Simulation summary

With r²SCAN, we obtain for SmMn2Ge2 in I4/mmm (remark: 4f moments left out) a magnetic moment of 0.0 μB per atom. In experiments on it, the saturation moment per atom is 0.82 μB (ThCr2Si2-type body-centred tetragonal, single crystal, SQUID magnetometry). With r²SCAN, we obtain for Ti2PtAl in F-43m a magnetic moment of 0.8 μB per atom. With r²SCAN, we obtain for Hf4CoNiAs2 in Pm a magnetic moment of 0.0 μB per atom. Calculations on Ni3Pa2O8 in C2/m with r2SCAN+U yield a magnetic moment of 0.0 μB per atom. Calculations on GdPtSn in Pnma with r²SCAN yield a magnetic moment of 0.0 μB per atom. Calculations on UPt4Cd in F-43m with rVV10 (remark: not the ground state) yield a magnetic moment of 0.3 μB per atom. With r2SCAN+U, we obtain for Tl2Co(SO4)2·6H2O Tutton salt a magnetic moment of 0.1 μB per atom. With r²SCAN, we obtain for Mg4PdCu in I422 a magnetic moment of 0.0 μB per atom. With HSE, we obtain for Li2CaO2 in P-3m1 a magnetic moment of 0.0 μB per atom. With r²SCAN, we obtain for Cu2ScO4 in I41/a a magnetic moment of 0.0 μB per atom. Calculations on TiMnAs2 in P-3m1 with r²SCAN yield a magnetic moment of 1.1 μB per atom. With HSE, we obtain for BaC2O5 in Cm a magnetic moment of 0.0 μB per atom.